DFT results

## rhombohedral VGaInO4 [R3m]
r2SCAN results
volume: 12 Å³/atom

## rhombohedral ordered CGe0.5Si0.5 [R3m], under an applied pressure of 4 GPa
r²SCAN+rVV10 results
volume: 12 Å³/atom

## tetragonal AgPt4 [I4/m]
r2SCAN results
volume: 16 Å³/atom

## hexagonal ZrScSe3 [P-6c2]
mBEEF results
volume: 25 Å³/atom

## orthorhombic VUB4 [Pbam]
r2SCAN results
volume: 10 Å³/atom

## 1T-NbS2 [P-3m1]
rev-vdW-DF2 results
volume: 19 Å³/atom

## hexagonal RuTiGe [P-6m2]
OFR2 results
volume: 15 Å³/atom

## monoclinic AgCu [P21/m]
PBEsol results
volume: 14 Å³/atom

## orthorhombic TiNi6Si3Ge [Amm2]
HSEsol results
volume: 12 Å³/atom

## Ir7Sn [Fm-3m]
PET-MAD-S 1.6 (machine-learned potential) results
volume: 15 Å³/atom

## monoclinic VCrTe4 [P21/c]
r²SCAN+rVV10 results
volume: 25 Å³/atom

## tetragonal Ru2LaSiAs [I4mm], under biaxial strain of +0.5% in the (001) plane
PBEsol results
volume: 18 Å³/atom

## triclinic C13H12N4O [P-1]
r²SCAN+rVV10 results
volume: 9 Å³/atom

## monoclinic MnMgNa2O4 [P2/m]
r²SCAN+U results
volume: 10 Å³/atom

## GeS2 [I-42d], -2.4% uniaxial strain along [110]
MACE-MPA-0 (machine-learned potential) results
volume: 25 Å³/atom
measured: unstrained GeS2 (I-42d): volume 22.88 Å³/atom (diffraction)

## Be2Zn3Se5 [R3m]
HSE06 results
volume: 21 Å³/atom

## monoclinic Cs4BrClF2 [P2/m]
r²SCAN+rVV10 results
volume: 34 Å³/atom

## In2Te3 [Imm2]
revPBE+D3 results
volume: 35 Å³/atom
measured: In2Te3 (F-43m): volume 35.18 Å³/atom (diffraction)

## Zr2VCo [Pnma]
r2SCAN results
volume: 18 Å³/atom

## rhombohedral Mn3GeI8 [R-3m]
r²SCAN+U+rVV10 results
volume: 34 Å³/atom

## Au3GaSe4 [I-42m]
PET-OMat-S (machine-learned potential) results
volume: 26 Å³/atom

## tetragonal Zn5Au4 [I4/mmm]
PBEsol results
volume: 15 Å³/atom

## orthorhombic BaSBr [Immm]
HSE06 results
volume: 36 Å³/atom

## hexagonal Ta2TmB6 [P6/mmm]
r2SCAN results
volume: 10 Å³/atom

## Ba6AuAs2N [P21/c]
r²SCAN+rVV10 results
volume: 35 Å³/atom

## rhombohedral Rb2CsSbI6 [R3]
r²SCAN+rVV10 results
volume: 51 Å³/atom

## orthorhombic Al9NiCo2 [Immm]
r2SCAN results
volume: 14 Å³/atom

## tetragonal RuCr8 [I4/mmm], under biaxial strain of +3% in the (001) plane
r2SCAN results
volume: 12 Å³/atom

## monoclinic C16H28N2O2Zn [C2]
r²SCAN+D3(BJ) results
volume: 8 Å³/atom
measured: volume 8.84 Å³/atom (110 K, diffraction)

## orthorhombic Mn8Si2B3 [Pmmn]
r2SCAN results
volume: 11 Å³/atom

## monoclinic SnZnCuCrVMg [Cm]
r2SCAN results
volume: 16 Å³/atom

## monoclinic PtO5P [C2/c]
r2SCAN results
volume: 11 Å³/atom